Computed values

Be [P6_3/mmc, No. 194] by CHGNet 0.3.0 (machine-learned potential) → volume 8.1 Å³/atom; vs measured: volume = 8.11 Å³/atom (diffraction)
Ta2NbMoAs4 [Pmm2, No. 25] by r2SCAN with spin-orbit coupling → r2SCAN average energy separation of spin-split bands at the Fermi level 70 meV
B4SeS3 [R-3m] by HSE06 hybrid DFT → calculated bandgap energy 2.85 eV
GdPdPb [P-62m, No. 189] by r2SCAN meta-GGA → volume 23.1 Å³/atom
CaSiF6 [R-3, No. 148] by HSE06 hybrid DFT → magnetization M 0.00 Bohr magnetons per atom
Hf2CuAl [Fm-3m, No. 225] by DFT (PBE) → average electron speed at the Fermi level 2.934 10⁵ m/s
MgReO4 [P2/c, No. 13] by r2SCAN meta-GGA → maximum magnetic moment on an individual atom 0.43 Bohr magnetons, saturation magnetization 0.18 T, modulus of the electron spin polarization P(EF) 100 %, min(E_non-FM) − EFM 1 meV per magnetic atom
Mn9AgIr2N3 [P-3m1, No. 164] by DFT-LDA (remark: doubtful: it includes the strain energy of another functional's geometry) → formation energy per atom -0.15 eV per atom
MoIr2Zn [P-6m2, No. 187], nonmagnetic calculation by DFT (PBE) → mass per unit volume 15.45 g cm⁻³, cohesive energy 5.78 eV per atom, DOS(EF) 0.53 per eV per atom
Sn4SSe2Te [Pmm2, No. 25], using the Pb4SSe2Te cell parameters by DFT (PBEsol) → avg. NN distance rNN 2.908 Å, ⟨d⟩ from the Sn site to its 6 NNs 3.080 Å
Ba2VSeS4 [C2/m] by r2SCAN+rVV10 → mass per unit volume 4.04 g cm⁻³, cohesive energy 4.72 eV per atom
CaPd3P [P4/nmm, No. 129] by r2SCAN meta-GGA → flat-surface solar absorptance 47 %, localised surface plasmon Q factor (−ε1/ε2) for 532 nm light 0.12, 532 nm reflectivity 52 %, visible light transmittance of a film 10 nm thick 26 %, ΔR between polarizations at 532 nm 19 points
20 nm As-doped Si (1×10²⁰ cm⁻³) on B-doped Si (1×10¹⁸ cm⁻³) after annealing at 1000 °C for 20 s by VASP (r2SCAN) with the Fermi model → dopant drive-in distance 14.5 nm, sheet resistance Rs 533 Ω/sq, inverse slope of the doping profile at the junction 1.96 nm/decade, active dopant concentration at the surface 7.38 10¹⁹ cm⁻³
tetragonal ZrH2, at 8 gigapascals by DFT (PBEsol) → volume change -5.105 %
(11-20)-oriented In2GaAs3 surface [P3m1, No. 156], 8.4 Å thick by DFT-LDA → calculated lowest direct band-gap energy E_dir 0.905 eV
Na2HgO2 [I4/mmm, No. 139], biaxially strained by -1.5% in the (001) plane by PBE+D3 → strain energy 1.576 meV atom⁻¹, average in-plane stress (σxx + σyy)/2 (tensile > 0) -1.248 GPa
CoFeVO5 [Pnma] by r2SCAN+U → maximum altermagnetic spin splitting 0.15 eV, mean altermagnetic band splitting 0.018 eV, energy by which the lowest altermagnetic ordering is favored over its best non-AM competitor 8.1 meV per magnetic atom
Nb2AlC MAX phase [P6_3/mmc, No. 194], biaxially strained by -1.5% in the (10-10) plane by DFT (PBEsol) → unit cell dimension c 13.64 Å, mass per unit volume 6.650 g cm⁻³, avg. NN distance rNN 2.320 Å, shortest Nb nearest-neighbour distance 2.155 Å, longest Nb–neighbour distance in the first coordination sphere 2.174 Å, strain along the (10-10) plane normal 1.052 %; vs measured: unstrained Nb2AlC (P63/mmc): a = 3.107, c = 13.888 Å (polycrystal, aluminium-poor samples), density = 6.5 g/cm³ (theoretical density from lattice parameters)
rutile SnO2 [P42/mnm], +0.75% biaxial strain in the (001) plane by PET-MAD-S 1.6 (machine-learned potential) → κl,avg (300 K) 41.96 W/(m·K), lattice thermal conductivity perpendicular to the c axis at 300 K 34.53 W/(m·K), c-axis phonon thermal conductivity κph at T = 300 K 56.82 W/(m·K), average lattice thermal conductivity of the isotopically pure crystal at 300 K 44.52 W/(m·K); vs measured: unstrained SnO2 (P42/mnm): thermal conductivity = 30.3 W/(m K) (ceramic, 311 K, 98% SnO2, bulk density 6.62 g/cm3), thermal conductivity = 98 W/(m K) (along c, 300 K); unstrained SnO2 (rutile, P42/mnm): thermal conductivity = 55 W/(m K) (in the basal plane)
delafossite AgInO2 [R-3m], at 16 GPa by DFT (PBEsol) → calculated lowest direct band-gap energy E_dir 1.301 eV; vs measured: AgInO2 (3-layer polytype, R-3m) at ambient pressure: smallest direct gap = 3.0 eV (powder, diffuse reflectance)
Na-doped SnS (10^20.2 cm⁻³) grown at 300 °C with an anion share of 0.7 by our DFT code (r2SCAN) → log10 of the free hole concentration p in cm⁻³ 20.20, acceptor ionisation energy 0.00141 eV, log₁₀ of the solubility C_sol in cm⁻³ 20.11, thermodynamic supersaturation 0.0318 eV
LaBiNb2O8 [C2, No. 5] by HSE06 hybrid DFT → calculated min. direct gap 4.32 eV
CsNaCu2Se2 [P-3m1, No. 164] by r2SCAN meta-GGA → mass per unit volume 5.10 g cm⁻³, cohesive energy 3.19 eV per atom
Cs2NaAgH4 [I-4, No. 82] by HSE06 hybrid DFT → calculated min. direct gap 3.72 eV